First-principles data

| Crystal | Symmetry | experiment | Method | Directionally averaged linear coefficient of thermal expansion (CTE) at 300 K [ppm/°C] | Macroscopic Grüneisen parameter at 300 K | Constant-pressure heat capacity at 300 K [J/(mol K)] | S at 298.15 K [J/(mol K)] |
|---|---|---|---|---|---|---|---|
| NaCl-type strontium telluride (SrTe) | - | - | DFT-PBEsol | 15.26 | 1.455 | 49.90 | 91.70 |
| B1 barium sulfide (BaS) | - | linear thermal expansion coefficient 12 10⁻⁶/K (cubic, 298 to 1273 K), heat capacity 49.4 J/(mol K) (298.15 K, evaluated compilation), standard entropy 18.7 cal/(mol K) (298.15 K, low-temperature calorimetry) | DFT-PBEsol | 12.94 | 1.438 | 48.86 | 78.82 |
| rock-salt SrS | Fm-3m | linear thermal expansion coefficient 14 10⁻⁶/K (rock salt, 298 K), heat capacity 48.7 J/(mol K) (298 K), standard entropy 68.2 J/(mol K) (cubic, 298 K) | DFT-PBE | 14.49 | 1.494 | 48.38 | 69.68 |
| griceite (lithium fluoride) (LiF) | - | linear thermal expansion coefficient 34.4 10⁻⁶/K (300 K), Grüneisen parameter 1.63 (298 K), heat capacity 10.04 cal/(mol K) (298 K), standard entropy 35.9 J/(mol K) (cubic, 298 K) | DFT-PBEsol | 31.08 | 1.670 | 42.14 | 34.86 |
| bcc strontium (Sr) | - | Sr (Fm-3m): linear thermal expansion coefficient 22.5 10⁻⁶/K (298 K, CRC Handbook value), Grüneisen parameter 0.9, heat capacity 26.9 J/(mol K) (288 K), standard entropy 54.4 J/(mol K) (298 K) | PET-OMAD-S (machine-learned potential) | 31.80 | 1.381 | 25.64 | 52.87 |
| La4P3Te | Pm-3m | - | DFT-PBEsol | 10.01 | 1.603 | 194.64 | 290.80 |
| LiI | Fm-3m | linear thermal expansion coefficient 58 10⁻⁶/K (273 K), Grüneisen parameter 2.19 (NaCl structure, from thermal data), heat capacity 51 J/(mol K) (298 K), standard entropy 86.7 J/(mol K) (cubic, 298 K) | PET-OMAD-S (machine-learned potential) | 36.87 | 1.560 | 50.26 | 83.52 |
| Li4ZnCd3As4 | P-43m | - | PET-OMAD-S (machine-learned potential) | 15.68 | 1.226 | 283.2 | 405.0 |
| A15 Mo3Ge | Pm-3n | - | DFT-PBEsol | 6.329 | 1.868 | 94.56 | 114.04 |
| CsCl-type CuY | - | - | DFT-PBE | 14.77 | 1.585 | 50.68 | 87.48 |
| fcc zirconium (Zr) | - | Zr (P63/mmc): Grüneisen parameter 0.9 (high-temperature harmonic limit, corrected to fixed volume, thermal expansion and bulk modulus), heat capacity 25.2 J/(mol K) (273 to 373 K); Zr (hexagonal, P63/mmc): linear thermal expansion coefficient 5.89 10⁻⁶/K; Zr (α, P63/mmc): standard entropy 38.869 J/(mol K) (298 K) | DFT-PBEsol | 7.409 | 1.129 | 25.47 | 43.20 |
| ZnCdTe2 | P-4m2 | - | DFT-PBEsol | 6.867 | 0.725 | 97.28 | 177.12 |
| HfTiN2 | P4/mmm | - | DFT-PBEsol | 6.480 | 1.829 | 78.64 | 76.20 |
| rock-salt LaP | Fm-3m | heat capacity 44.36 J/(mol K) (single crystal, 300 K, relaxation calorimetry) | PET-OMAD-S (machine-learned potential) | 16.72 | 2.297 | 49.56 | 77.00 |
| D03 Ta3W | - | - | DFT-PBEsol | 5.966 | 1.744 | 99.96 | 151.40 |
| rock-salt BaO | Fm-3m | linear thermal expansion coefficient 12.8 10⁻⁶/K (NaCl type, mean coefficient on heating, labelled alpha-1000), Grüneisen parameter 1.598 (rock salt, 296 K), heat capacity 47.78 J/(mol K), standard entropy 70.4 J/(mol K) (298 K) | DFT-PBE | 18.24 | 2.126 | 48.80 | 74.28 |